Researchers measured Na2MnH4Se2O10 (P21/c, 38 atoms per cell, diffraction) and found that its unit cell volume is 432.3 Å³, or 11.38 Å³ per atom.

When LaB6 (CaB6 type (D21), Pm-3m, Z = 1) is measured, the unit cell volume is 71.99 Å³, or 10.28 Å³ per atom.